Computed values

[PBEsol] TiRh, (001) film, about 8 Å thick: length of lattice vector a = 2.979 Å, lattice parameter b = 18.57 Å, average nearest-neighbour interatomic distance = 2.525 Å, thickness between the outermost atoms = 6.557 Å
[r2SCAN] Mg6Sn5Bi [C2/m, no. 12]: length of lattice vector a = 9.671 Å, lattice parameter b = 14.75 Å, c lattice constant = 4.598 Å
[r2SCAN] Ag4Cu5 [I4/mmm, no. 139]: length of lattice vector a = 2.912 Å, c lattice constant = 29.92 Å, calculated density = 9.808 g/cm³, average nearest-neighbour interatomic distance = 2.607 Å
[r2SCAN+rVV10] SrGe2P2 [R-3m, no. 166], substitutional C on the P site (C_P), 1 in 14: length of lattice vector a = 3.825 Å, c lattice constant = 25.17 Å, average distance from the dopant site to its 3 nearest neighbors = 2.147 Å, relative variation of the volume per atom = -2.645 %
[PBE+U] Ca4VBi5O13 [Pm, no. 6]: length of lattice vector a = 5.824 Å, lattice parameter b = 7.116 Å, c lattice constant = 9.223 Å, ∠(a, c) of the conventional cell = 105.4 degrees
[r2SCAN] Cd4HgSeTe4 [I-4, no. 82], substitutional P on the Te site (P_Te), 1 in 12: length of lattice vector a = 10.18 Å, c lattice constant = 6.388 Å, average distance from the dopant site to its 4 nearest neighbors = 2.503 Å, relative variation of the volume per atom = -2.318 %
[optB88-vdW] szomolnokite (FeSO4·H2O) [C2/c, no. 15]: length of lattice vector a = 7.008 Å, lattice parameter b = 7.652 Å, c lattice constant = 7.596 Å, interaxial angle β = 116.29 degrees [experimental value: a = 7.086, b = 7.554, c = 7.78 Å (monoclinic kieserite type (alpha), single crystal, 293 K, C2/c setting, single-crystal XRD, on the paper's own axes)]
[r2SCAN] TiRh8 [I4/mmm, no. 139]: length of lattice vector a = 8.103 Å, c lattice constant = 3.813 Å, calculated density = 11.56 g/cm³, average nearest-neighbour interatomic distance = 2.678 Å, mean bond length at the Rh site for 12-fold coordination = 2.701 Å
[PBE+D3] hexagonal close-packed Ru: length of lattice vector a = 2.699 Å, c lattice constant = 4.262 Å [experimental value: a = 2.704, c = 4.282 Å (hcp, 298 K)]
[r2SCAN] CuZrP2 [P4/nmm, no. 129]: length of lattice vector a = 3.593 Å, c lattice constant = 9.340 Å
[PBEsol] Ni3Sn4 [C2/m, no. 12]: length of lattice vector a = 12.113 Å, lattice parameter b = 4.034 Å, c lattice constant = 5.187 Å, interaxial angle β = 105.27 degrees [experimental value: a = 12.214, b = 4.06, c = 5.219 Å (diffraction, on the paper's own axes)]
[r2SCAN] BaRh2GaAs [I4mm, no. 107]: length of lattice vector a = 4.201 Å, c lattice constant = 12.10 Å, calculated density = 7.586 g/cm³, average nearest-neighbour interatomic distance = 2.629 Å, smallest interatomic separation = 2.422 Å